Computed values

formula	space group	system	functional	result	experiment
ThUPdPt5	P4/mmm	-	PBEsol, quasi-harmonic to first order, at constant pressure, with the electrons' part, if any	molar heat capacity Cp at room temperature using the PBEsol functional 205.6 J/(mol K)	-
Ge2Sn	I41/amd	-	PBEsol	lowest q = 0 optical phonon frequency ν_opt (minus sign if imaginary) 48.75 cm⁻¹; mean linear expansion coefficient α at room temperature 5.355 10⁻⁶/K; thermodynamic Grüneisen parameter γth at room temperature 0.611; Cp (300 K) 71.10 J/(mol K); entropy at 298.15 K 112.11 J/(mol K)	-
CsNd2CuSe4	Cmcm	-	PBEsol, harmonic, at constant volume	constant-volume heat capacity at 298 K (PBEsol, harmonic approximation) 193.6 J/(mol K)	-
B2 thorium monotelluride (ThTe)	-	-	PBEsol, harmonic	upper bound over lower bound of the lowest phononic bandgap from DFT-PBEsol (taken as 1 without a gap) 1; PBEsol zero-point energy 19.4 meV/atom; phonon entropy at 298 K calculated with the PBEsol functional 86.2 J/(mol K); constant-volume heat capacity at 298 K (PBEsol, harmonic approximation) 48.8 J/(mol K)	-
TiSiAs	P4/nmm	-	PBEsol, harmonic	upper bound over lower bound of the lowest phononic bandgap from DFT-PBEsol (taken as 1 without a gap) 1; PBEsol zero-point energy 44.9 meV/atom; phonon entropy at 298 K calculated with the PBEsol functional 74.1 J/(mol K)	-
KCdSb	P4/nmm	-	PET-OMAD-S (machine-learned potential)	lowest q = 0 optical phonon frequency ν_opt (minus sign if imaginary) 40.62 cm⁻¹; mean linear expansion coefficient α at room temperature 29.33 10⁻⁶/K; CTE perpendicular to c at room temperature 31.70 10⁻⁶/K; linear expansion coefficient α∥c at room temperature 24.57 10⁻⁶/K; thermodynamic Grüneisen parameter γth at room temperature 1.513; Cp (300 K) 76.38 J/(mol K)	-
θ-Al2Cu	I4/mcm	at 3 GPa	PBEsol	lowest q = 0 optical phonon frequency ν_opt (minus sign if imaginary) 149.7 cm⁻¹; mean linear expansion coefficient α at room temperature 13.06 10⁻⁶/K; CTE perpendicular to c at room temperature 10.59 10⁻⁶/K; linear expansion coefficient α∥c at room temperature 18.02 10⁻⁶/K; thermodynamic Grüneisen parameter γth at room temperature 1.770; Cp (300 K) 70.05 J/(mol K)	Al2Cu (I4/mcm) at ambient pressure: linear thermal expansion coefficient = 16.1 10⁻⁶/K, heat capacity = 73.56 J/(mol K) (290 to 373 K, mean over 17-100 C)
CsBaBi	P63/mmc	-	PBEsol, quasi-harmonic to first order, at constant pressure, with the electrons' part, if any	molar heat capacity Cp at room temperature using the PBEsol functional 77.4 J/(mol K)	-
Ni2BeSi	Fm-3m	element: Ni	r2SCAN, harmonic, at constant volume	constant-volume heat capacity at 298 K (r2SCAN, harmonic approximation) 84.8 J/(mol K)	-
Zr2Ti2SbAs	I4mm	-	PBEsol, harmonic, at constant volume	constant-volume heat capacity at 298 K (PBEsol, harmonic approximation) 138.6 J/(mol K)	-
CaCu2Si2	I4/mmm	-	PBEsol	lowest q = 0 optical phonon frequency ν_opt (minus sign if imaginary) 106.7 cm⁻¹; mean linear expansion coefficient α at room temperature 12.83 10⁻⁶/K; thermodynamic Grüneisen parameter γth at room temperature 1.634; Cp (300 K) 116.00 J/(mol K); entropy at 298.15 K 142.00 J/(mol K)	-
rock-salt lanthanum monoselenide (LaSe)	-	-	PBEsol	mean linear expansion coefficient α at room temperature 10.73 10⁻⁶/K; thermodynamic Grüneisen parameter γth at room temperature 1.686; Cp (300 K) 49.80 J/(mol K); entropy at 298.15 K 79.68 J/(mol K)	heat capacity = 11.757 cal/(mol K) (298 K), standard entropy = 19.4 cal/(mol K) (298 K)
B2 ruthenium aluminide (RuAl)	Pm-3m	-	PBE	mean linear expansion coefficient α at room temperature 8.505 10⁻⁶/K; thermodynamic Grüneisen parameter γth at room temperature 1.856; Cp (300 K) 46.40 J/(mol K); entropy at 298.15 K 52.84 J/(mol K)	-
CeMg2Si2-type BaPd2As2	-	element: Pd	a learned potential, harmonic, at constant volume, on a structure that the potential relaxed and DFT didn't	MLIP harmonic CV(298 K) 120.5 J/(mol K)	heat capacity = 124 J/(mol K) (300 K, relaxation calorimetry)
NaLaO2	R-3m	element: Na	r2SCAN, harmonic, at constant volume	constant-volume heat capacity at 298 K (r2SCAN, harmonic approximation) 88.8 J/(mol K)	-
CaMg2Ag	Cmcm	-	r2SCAN, harmonic, at constant volume	constant-volume heat capacity at 298 K (r2SCAN, harmonic approximation) 95.2 J/(mol K)	-
MgAgBi	F-43m	-	PBEsol	mean linear expansion coefficient α at room temperature 16.77 10⁻⁶/K; thermodynamic Grüneisen parameter γth at room temperature 1.808; Cp (300 K) 75.09 J/(mol K); entropy at 298.15 K 130.32 J/(mol K)	-
niobium monoxide (NbO)	Pm-3m	at p = 1.5 GPa	PBEsol	lowest q = 0 optical phonon frequency ν_opt (minus sign if imaginary) 166.4 cm⁻¹; mean linear expansion coefficient α at room temperature 4.708 10⁻⁶/K; thermodynamic Grüneisen parameter γth at room temperature 1.411; Cp (300 K) 40.26 J/(mol K); entropy at 298.15 K 39.24 J/(mol K)	NbO (Pm-3m) at ambient pressure: linear thermal expansion coefficient = 4.8 10⁻⁶/K (295 to 1123 K, quoted in a table), heat capacity = 41.3 J/(mol K) (298.15 K, evaluated compilation), standard entropy = 48.1 J/(mol K) (298 K)
hcp Mg	P63/mmc	at 2 GPa	PBE	lowest q = 0 optical phonon frequency ν_opt (minus sign if imaginary) 131.8 cm⁻¹; mean linear expansion coefficient α at room temperature 19.53 10⁻⁶/K; CTE perpendicular to c at room temperature 17.92 10⁻⁶/K; thermodynamic Grüneisen parameter γth at room temperature 1.435; Cp (300 K) 24.19 J/(mol K); entropy at 298.15 K 30.38 J/(mol K)	Mg (P63/mmc) at ambient pressure: linear thermal expansion coefficient = 25 10⁻⁶/K (293 K), linear thermal expansion coefficient = 27 10⁻⁶/K (in the basal plane, 350 K), Grüneisen parameter = 1.46 (at normal volume (V/V0 = 1)); Mg (hcp, P63/mmc) at ambient pressure: heat capacity = 24.89 J/(mol K) (298.15 K), standard entropy = 32.7 J/(mol K) (298 K)
pyrite-type NiSe2	Pa-3	double counting: fixed, kelvin: 600	PBEsol+DMFT at 600 K with a fixed double counting	electronic heat capacity coefficient by DMFT 9.3 mJ/(mol K²)	NiSe2 (Pa-3): Sommerfeld coefficient = 8.49 mJ/(mol K²) (by heat capacity)
chalcopyrite lithium gallium telluride (LiGaTe2)	I-42d	at p = 1 GPa	PBEsol	lowest q = 0 optical phonon frequency ν_opt (minus sign if imaginary) 38.63 cm⁻¹; mean linear expansion coefficient α at room temperature 7.336 10⁻⁶/K; thermodynamic Grüneisen parameter γth at room temperature 0.554; Cp (300 K) 92.64 J/(mol K); entropy at 298.15 K 152.28 J/(mol K)	LiGaTe2 (chalcopyrite, I-42d) at ambient pressure: linear thermal expansion coefficient = 9.8 10⁻⁶/K (303 to 563 K, variable-temperature powder XRD)
rock-salt silver chloride (AgCl)	Fm-3m	at p = 2 GPa	LDA	mean linear expansion coefficient α at room temperature 17.64 10⁻⁶/K; thermodynamic Grüneisen parameter γth at room temperature 1.979; Cp (300 K) 49.78 J/(mol K); entropy at 298.15 K 88.32 J/(mol K)	AgCl (Fm-3m) at ambient pressure: Grüneisen parameter = 2.08, heat capacity = 50.79 J/(mol K) (298 K); AgCl (chlorargyrite, Fm-3m) at ambient pressure: standard entropy = 96.2 J/(mol K) (298.15 K); AgCl (cubic, Fm-3m) at ambient pressure: linear thermal expansion coefficient = 30 10⁻⁶/K
Zr3B4N	R-3m	-	PBEsol, quasi-harmonic to first order, at constant pressure, with the electrons' part, if any	molar heat capacity Cp at room temperature using the PBEsol functional 138.4 J/(mol K)	-
Cd2HgS3	P3m1	-	PET-OMAD-S (machine-learned potential)	lowest q = 0 optical phonon frequency ν_opt (minus sign if imaginary) 26.71 cm⁻¹; mean linear expansion coefficient α at room temperature 2.445 10⁻⁶/K; thermodynamic Grüneisen parameter γth at room temperature 0.283; Cp (300 K) 139.86 J/(mol K); entropy at 298.15 K 236.34 J/(mol K)	-